| Compound | Symmetry | Case | Theory | Result | lab value |
|---|---|---|---|---|---|
| AlAs$_2$In$_2$Sb | Imm2 | -1.2% biaxial strain in the (010) plane | PET-OMat-S (machine-learned potential) | energy difference ΔE with respect to the unstrained lattice 2.662 meV atom⁻¹; average in-plane stress (tensile positive) -1.199 GPa | - |
| Al2PAs | P-4m2 | +1.5% biaxial strain in the (001) plane | GFN1-xTB (tight binding) | average volume per atom 21.7 A^3/atom | - |
| As$_3$Mn$_2$Na$_2$O$_{11}$ | P1 | element: Na | r2SCAN+U | average Na binding energy 3.64 eV/atom; average open-circuit voltage (OCV) for full sodium removal 3.64 V; volume change upon sodium uptake relative to the sodium-free structure 21.0 %; decomposition energy after full sodium extraction (negative if stable) 39 meV atom⁻¹; V$_{avg}$ for complete Na removal 3.64 V | - |
| ClF$_4$NO | I4cm | - | r2SCAN+D4 | computed band gap E$_g$ 2.33 eV | - |
| GaSb grown at 400 °C (anion share 0.5) with Cd at a doping level of 10^17.4 cm⁻³ | - | - | VASP (PBEsol with hybrid band edges) | log10 of the hole concentration in cm⁻³ 17.53; log₁₀(compensating charge density/cm⁻³) 12.12; supersaturation expressed as a chemical potential difference -0.449 eV | - |
| GaBAs2 | P-4m2 | +2.4% biaxial strain in the (001) plane, other dimensions held | r2SCAN meta-GGA | energy difference ΔE with respect to the unstrained lattice 13.96 meV atom⁻¹; average in-plane stress (tensile positive) 4.919 GPa | - |
| Re5Si3 | I4/mcm | (112) surface | r2SCAN meta-GGA | surface energy γ 2.11 J m⁻² | - |
| zinc cobalt aluminum oxide (ZnCoAl$_4$O$_8$) | F$\bar{4}$3m | - | r2SCAN+U | ΔH$_f$ -2.91 eV/atom | - |
| B$_2$FeRh$_4$Sc$_2$Si | P4/mbm | - | r2SCAN meta-GGA | average volume per atom 12.3 A^3/atom | - |
| calcium indium osmium oxide (Ca$_2$InOsO$_6$) | P2$_1$/c | - | r2SCAN meta-GGA | highest magnetic moment on any atom 1.38 Bohr magnetons; volume magnetization μ$_{0M}$ 0.00 T; ferromagnetic stabilization energy relative to the lowest competing magnetic order -16 meV per magnetic atom | - |
| intermetallic NiFe | P4mm | -1.5% biaxial strain in the (001) plane | DFT (PBE) | a 2.467 Å; c-axis lattice parameter 14.63 Å; theoretical density 8.540 g cm⁻³; average nearest-neighbour interatomic distance 2.467 Å; shortest Fe nearest-neighbour distance 2.467 Å; maximum first-shell Fe–neighbour separation r$_{max}$ 2.607 Å | unstrained NiFe (tetrataenite, P4/mmm): density = 8.28 g/cm³ |
| intermetallic Li$_2$MgIn | Fm$\bar{3}$m | - | r2SCAN meta-GGA | theoretical density 3.42 g cm⁻³; energy relative to competing phases 23 meV atom⁻¹; cohesive energy E$_c$ 2.09 eV/atom; density of states at the Fermi level 0.29 per eV per atom | - |
| CsF$_3$H$_2$ | Imm2 | - | r2SCAN meta-GGA | ΔH$_f$ -2.18 eV/atom | - |
| anatase titania | I4$_1$/amd | - | revTPSS | ΔH$_f$ -3.04 eV/atom | formation enthalpy = -939.7 kJ/mol, or -3.246 eV/atom (anatase, 298 K) |
| lanthanum nickel nitride (La$_2$NiN$_2$) | I4/mmm | - | r2SCAN meta-GGA | ΔH$_f$ -1.25 eV/atom | - |
| indium aluminum phosphide (InAl$_2$P$_3$) | P3m1 | - | HSE06@PBE | computed direct band gap 2.741 eV | - |
| niobium molybdenum nitride (Nb$_2$MoN$_3$) | P$\bar{6}$m2 | sulfur at the nitrogen position (next to 3 Mo and 3 Nb), 1 in 12 | DFT (PBEsol) | density of states within about 0.4 eV of the Fermi energy 0.341 states/eV per atom | - |
| Cs2ZnMnO4 | Pc | - | r2SCAN+U | theoretical density 5.17 g cm⁻³; energy relative to competing phases 119 meV atom⁻¹ | - |
| cadmium metaarsenate | P$\bar{3}$1m | - | r2SCAN meta-GGA | ΔH$_f$ -1.40 eV/atom | - |
| lithium rhodium iridium boride (Li$_7$Rh$_5$Ir$_2$B$_4$) | Cmmm | - | r2SCAN meta-GGA | average volume per atom 12.3 A^3/atom | - |
| Al$_2$Co$_2$NbPt$_2$Ti | Pmmm | 2 + 2 superlattice | r2SCAN meta-GGA | theoretical density 10.41 g cm⁻³; average nearest-neighbour interatomic distance 2.627 Å; a 3.643 Å; cell parameter along the b axis 3.786 Å; c-axis lattice parameter 16.25 Å; mean Ti–neighbor distance (12 nearest neighbors) 2.695 Å | - |
| Rb2P3 | Fddd | - | HSE06 hybrid DFT | computed smallest valence-to-conduction band separation at the same k-point 1.73 eV | - |
| PdBe2Al | Fm-3m | - | r2SCAN meta-GGA | theoretical density 5.58 g cm⁻³; energy relative to competing phases 210 meV atom⁻¹; cohesive energy E$_c$ 4.12 eV/atom; density of states at the Fermi level 0.20 per eV per atom | - |
| β-cristobalite silicon dioxide | I$\bar{4}$2d | -4.5% biaxial strain in the (110) plane | HSE06@PBE | computed direct band gap 8.060 eV | unstrained SiO2 (P42/mnm): optical gap = 8.75 eV (single crystal, 290 K, optical absorption threshold) |
| potassium lithium oxide (KLiO) | P4/nmm | temperature: 300 | Boltzmann equation in r2SCAN | Tr(κ$_L$)/3 (r2SCAN, T = 300 K) 3.7 W/(m K) | - |
| B2 MoW | Pm-3m | - | PET-OMAD-S (machine-learned potential) | polycrystalline shear modulus in the Voigt-Reuss-Hill approximation 107.7 GPa; polycrystalline Young's modulus (Hill) 286.2 GPa; Γ-point frequency of the computational cell's topmost phonon branch 236.6 cm^-1; enthalpy of mixing ΔH$_{mix}$ with respect to pure Im$\bar{3}$m molybdenum and Im$\bar{3}$m tungsten -5.154 meV atom⁻¹; Poisson's ratio (Hill) 0.329; aggregate compressional wave velocity V$_P$ 5.310 km s⁻¹ | - |
| CN$_2$VZr$_2$ | P3m1 | - | r2SCAN+rVV10 | density of states within about 0.2 eV of the Fermi energy 0.389 states/eV per atom | - |
| Mn8Al9Si7 | P4mm | - | r2SCAN meta-GGA | theoretical density 5.04 g cm⁻³; energy relative to competing phases 20 meV atom⁻¹; cohesive energy E$_c$ 4.08 eV/atom; density of states at the Fermi level 0.08 per eV per atom | - |
| B$_7$P$_8$Sc | Imm2 | - | PBE+D3(BJ) | average volume per atom 14.2 A^3/atom | - |
| CsAu(IO3)4 | C2 | - | DD-r2SCANH with spin-orbit coupling | E$_g$^dir − E$_g$ (DD-r2SCANH) 0.03 eV | - |
| Zr6WSb2 | P-62m | - | DFT (PBEsol) | magnetic moment per atom 0.00 μ_B/atom | - |
| praseodymium tantalum telluride (PrTaTe) | P4/nmm | - | HSE03 | maximum atom-resolved spin moment 1.897 Bohr magnetons | - |